Mg(NO3)2 (cubic, Pa-3, 36 atoms per cell) | experimental | unit cell volume 418 Å³, or 11.61 Å³ per atom
P2H15C4N2O6 (P-1, Z = 2, 298 K, diffraction) | experimental | unit cell volume 463.1 Å³, or 7.98 Å³ per atom
BaCdP2O7 (P-1, 22 atoms per cell, diffraction) | experimental | unit cell volume 296 Å³, or 13.45 Å³ per atom
Zr3Al (Pm-3m, Z = 1, diffraction) | experimental | unit cell volume 84.7 Å³, or 21.18 Å³ per atom
Mg3ClB7O13 (high boracite, F-43c, Z = 8, high-temperature cubic form) | experimental | unit cell volume 1772 Å³, or 9.23 Å³ per atom
GaFeCo2 (Fm-3m, Z = 4, diffraction) | experimental | unit cell volume 188.8 Å³, or 11.80 Å³ per atom
C3H4FO (P-1, 36 atoms per cell, 291 K, diffraction) | experimental | unit cell volume 329 Å³, or 9.14 Å³ per atom
BaMo4P2O16 (I-42m, Z = 2, diffraction) | experimental | unit cell volume 623.3 Å³, or 13.55 Å³ per atom
NaAu3Ge (cubic, Pa-3, Z = 8, single crystal, single-crystal X-ray diffraction) | experimental | unit cell volume 734.1 Å³, or 18.35 Å³ per atom
Mg4Rh7P6 (Im-3m, Z = 2, X-ray diffraction) | experimental | unit cell volume 482.1 Å³, or 14.18 Å³ per atom
B (R-3m, hexagonal axes, 315 atoms per cell, diffraction) | experimental | unit cell volume 2481 Å³, or 7.87 Å³ per atom
NbN (cubic, Fm-3m, Z = 4, 298 K) | experimental | unit cell volume 84.6 Å³, or 10.58 Å³ per atom
Zr2Te4Br2O11 (P-1, 38 atoms per cell, 100 K, diffraction) | experimental | unit cell volume 661.6 Å³, or 17.41 Å³ per atom
ThNi2 (P6/mmm, Z = 1, diffraction) | experimental | unit cell volume 52.01 Å³, or 17.34 Å³ per atom
Dy2Zn17 (R-3m, hexagonal axes, 57 atoms per cell, diffraction structure determination) | experimental | unit cell volume 914.3 Å³, or 16.04 Å³ per atom
PdSb2 (cP12, Pa-3, Z = 4, X-ray diffraction) | experimental | unit cell volume 269.6 Å³, or 22.47 Å³ per atom